First-principles data

InI (space group Cmcm)
functional: HSEsol
a-axis length: 4.765 angstrom
b: 12.522 angstrom
cell parameter along the c axis: 4.731 angstrom
experiment: a = 4.75, b = 12.76, c = 4.91 Å (diffraction, on the paper's own axes)

Ga4Al4As6BiSb (space group Pm)
functional: DFT-r2SCAN
a-axis length: 7.130 angstrom
b: 4.116 angstrom
cell parameter along the c axis: 13.68 angstrom
crystallographic density D_x: 4.903 g/cc
mean nearest-neighbour distance: 2.483 angstrom
cell angle beta (conventional cell): 100.0 degrees

PtCu3 (space group Pm-3m)
functional: vdW-DF-cx
a-axis length: 3.681 angstrom
experiment: a = 3.682 Å (ordered Cu3Au type)

ZrGe (space group Cmcm), -3% biaxial strain in the (001) plane
functional: DFT-r2SCAN
a-axis length: 3.714 angstrom
b: 9.839 angstrom
cell parameter along the c axis: 3.977 angstrom
crystallographic density D_x: 7.487 g/cc
mean nearest-neighbour distance: 2.647 angstrom
minimum first-shell distance around Zr: 2.672 angstrom

BaMn2Ge2 (space group I4/mmm)
functional: DFT-PBEsol
a-axis length: 4.028 angstrom
cell parameter along the c axis: 12.44 angstrom
crystallographic density D_x: 6.458 g/cc
mean nearest-neighbour distance: 2.592 angstrom
minimum first-shell distance around Ge: 2.395 angstrom
longest Ge bond length in the first coordination shell: 2.395 angstrom
experiment: a = 4.473, c = 10.98 Å (270 K, neutron powder diffraction)

InGa3Al2N6 (space group R3), -1% biaxial strain in the (11-20) plane
functional: DFT-r2SCAN
a-axis length: 5.547 angstrom
cell parameter along the c axis: 15.44 angstrom
crystallographic density D_x: 5.547 g/cc
mean nearest-neighbour distance: 1.920 angstrom
minimum first-shell distance around In: 2.112 angstrom
longest In bond length in the first coordination shell: 2.129 angstrom

cubic Li2S
functional: BEEF-vdW
a-axis length: 5.707 angstrom
experiment: a = 5.71 Å (fluorite, X-ray diffraction)

Li2Pd3B (space group P4_332)
functional: BLYP
a-axis length: 6.922 angstrom
experiment: a = 6.7 Å (polycrystal, electron diffraction)